When TaC (Fm-3m) is measured, the bulk modulus is 344 GPa (room-temperature experiment of Brown et al. 1966). Calculations on rocksalt TaC [Fm-3m] with PET-OMAD-S (machine-learned potential) yield a B0 of 307 GPa.
Calculations on Fm-3m Al(111) on I4/mmm In(101) with r²SCAN+rVV10 yield a separation work of 1.25 J m⁻², a shortest distance across the interface of 2.81 angstrom and a work function difference (Al minus In) of 0.240 eV.
Calculations on ZnO [R3m] with DFT-r2SCAN yield an average second-order on-site IFC of Zn atoms of 177 N/m and an average second-order on-site IFC of O atoms of 205 N/m.
With r²SCAN+rVV10, we obtain for a film of WN(10-12) on ZnAl2Se4(100) a shortest distance across the interface of 2.53 angstrom and a dipole-induced potential shift at the interface of -1.40 eV.
Calculations on tetragonal InPd12Zr3 [P4/mmm] with DFT-r2SCAN yield a nearest-neighbour bond length d(Zr–Pd) of 2.76 angstrom, a NN Pd–Pd separation of 2.82 angstrom and a nearest-neighbour bond length d(Pd–In) of 2.83 angstrom.
Calculations on tetragonal K2RbTeF [P4/mmm] with r²SCAN+rVV10 yield a number of electrons in occupied 5p states per Te atom of 5.3, an occupied Te 5p band center relative to the valence band maximum of -0.56 eV, a number of electrons in occupied 2p states per F atom of 5.8 and an occupied F 2p band center relative to the valence band maximum of -4.22 eV.
Calculations on tetragonal MnNiMg6O8 [P4/mmm] (temperature: 300 K) with r²SCAN+U yield a cubic force at classical thermal amplitudes (% of harmonic) of 14 and a percentage contribution of four-phonon processes to the scattering of heat-carrying phonons of 5.
With DFT-r2SCAN, we obtain for triclinic AuGdLa2O6 [P-1] a number of electrons in occupied 5d states per La atom of 1.2, an occupied La 5d band center relative to the valence band maximum of -2.43 eV, a number of electrons in occupied 4f states per La atom of 0.2, an occupied La 4f band center relative to the valence band maximum of -1.50 eV, a number of electrons in occupied 5d states per Gd atom of 1.1 and an occupied Gd 5d band center relative to the valence band maximum of -2.31 eV.
With r²SCAN + spin-orbit coupling, we obtain for electrons in ZrNb3O6 [R-3] (remark: The undoped crystal's own electrons and holes change the coefficient by 10 μV/K or more up to 10¹⁸ per cm³ at 900 K, and the second set's often at heavier doping and lower temperature too. Those values hang on the gap, and on giving electrons and holes the same relaxation time. r2SCAN usually makes a gap too narrow. HSE06 gives these bands a gap of 1.93 eV) a S at carrier concentration 1e+18 cm⁻³ and T = 900 K of -377 μV/K, a S at carrier concentration 1e+19 cm⁻³ and T = 900 K of -562 μV/K, a S at carrier concentration 1e+20 cm⁻³ and T = 900 K of -370 μV/K and a S at carrier concentration 1e+21 cm⁻³ and T = 900 K of -162 μV/K.
With DFT-r2SCAN, we obtain for LuV2O6 [C2/m] a D(E) averaged from about 0.2 eV below to about 0.2 eV above EF of 0.475 states/eV per atom, an electron spin polarization in an energy window around EF of 100 % and a maximum site-projected spin moment of 0.543 μ_B.
With DFT-HSE06, we obtain for monoclinic FeCoBr6 [C2/m] a calculated band gap of 0.1 eV.
With DFT-HSE06, we obtain for CoNiGeSi3 [R3m] a C33 of 282.3 GPa, a C44 of 57.34 GPa, an isotropic Poisson ratio (VRH) of 0.324, an isotropic aggregate VP of 6.734 km s⁻¹, a S-wave velocity of the polycrystalline material of 3.438 km s⁻¹ and a θD from elastic constants of 487.3 K.
With DFT-HSE06, we obtain for tetragonal Cu3Pt2Co2 [I4mm] a magnetic moment per atom of 0.7 μ_B/atom.
In the lab, MoTe2 (P21/m) shows a bulk modulus of 24 GPa (1T' monoclinic, high-pressure XRD equation of state). Calculations on MoTe2 [P21/m] with r²SCAN+D4 yield a B0 of 37 GPa.
Calculations on CB electrons in monoclinic CdCN3H6Br3 [C2/c] with HSE06 + spin-orbit coupling yield a maximum S²σ/τ at 300 K of 2.8 ×10¹⁰ W/(m K² s), a maximum S²σ/τ at 600 K of 7.4 ×10¹⁰ W/(m K² s) and a maximum S²σ/τ at 900 K of 13 ×10¹⁰ W/(m K² s).
Calculations on triclinic Ru7Sr2O18 [P-1] with DFT-r2SCAN yield a number of electrons in occupied 4d states per Ru atom of 5.7, an occupied Ru 4d band center relative to the valence band maximum of -4.19 eV, a number of electrons in occupied 2p states per O atom of 4.8 and an occupied O 2p band center relative to the valence band maximum of -4.35 eV.
Experimentally, AlF3 (R-3c) has a band gap of 11.0 eV (approximate value). With GW (G0W0@r²SCAN), we obtain for AlF3 [Cmcm] a calculated band gap of 13.6 eV.
Calculations on CB electrons in orthorhombic Bi2Se2S [Immm] with r²SCAN + spin-orbit coupling (remark: The undoped crystal's own electrons and holes change the coefficient by 10 μV/K or more up to 10¹⁸ per cm³ at 300 K, up to 10¹⁹ at 600 K and up to 10²⁰ at 900 K, and the second set's often at heavier doping and lower temperature too. Those values hang on the gap, and on giving electrons and holes the same relaxation time. r2SCAN usually makes a gap too narrow. HSE06 gives these bands a gap of 0.10 eV) yield a max. power factor/τ (Seebeck magnitude ≥ 100 μV/K, T = 300 K) of 4.3 ×10¹⁰ W/(m K² s) and a max. power factor/τ (Seebeck magnitude ≥ 100 μV/K, T = 600 K) of 47 ×10¹⁰ W/(m K² s).
With r²SCAN with HSE06 band edges, we obtain for the H(i) defect in cubic AlGa7P8 [F-43m] (at the allowed chemical potentials that minimize its formation energy) a midgap formation energy of 2.19 eV.
With DFT-r2SCAN, we obtain for orthorhombic CuHf4Si3 [Pmm2] a number of electrons in occupied 5d states per Hf atom of 3.2, a Hf 5d-band center vs. EF (occupied states) of -2.28 eV, a number of electrons in occupied 3d states per Cu atom of 9.6, a Cu 3d-band center vs. EF (occupied states) of -3.75 eV, a number of electrons in occupied 3p states per Si atom of 3.0 and a Si 3p-band center vs. EF (occupied states) of -3.69 eV.
With r²SCAN+rVV10 with HSE06 band edges, we obtain for C2/c Ta2O5(110) on Pm-3m SrTiO3(100) a valence band discontinuity ΔEv (positive if higher in Ta2O5) of -0.269 eV and a conduction band discontinuity ΔEc (positive if higher in Ta2O5) of 1.08 eV.
Calculations on tetragonal ThSiS [I4/mmm] with HSE06 + spin-orbit coupling yield an undoped Seebeck coefficient α at 600 K (scattering rate ∝ DOS) of 37 μV/K and an undoped Seebeck coefficient α at 900 K (scattering rate ∝ DOS) of 41 μV/K.
With r²SCAN with HSE06 band edges, we obtain for the As(S) defect in triclinic In4Bi3S10 [P-1] (2i, frac. coords. 0.37 0.52 0.9, growth conditions minimizing the defect's E_form) a formation energy (charge +3, Fermi level at VBM) of -0.87 eV, a formation energy (charge +2, Fermi level at VBM) of 0.25 eV, a formation energy (charge +1, Fermi level at VBM) of 0.56 eV and a formation energy (charge -1, Fermi level at VBM) of 1.17 eV.
Calculations on electrons in SrBi2Ta2O9 [Cmc21] with r²SCAN + spin-orbit coupling yield a maximum S²σ/τ at 300 K of 5.6 ×10¹⁰ W/(m K² s), a maximum S²σ/τ at 600 K of 17 ×10¹⁰ W/(m K² s) and a maximum S²σ/τ at 900 K of 27 ×10¹⁰ W/(m K² s).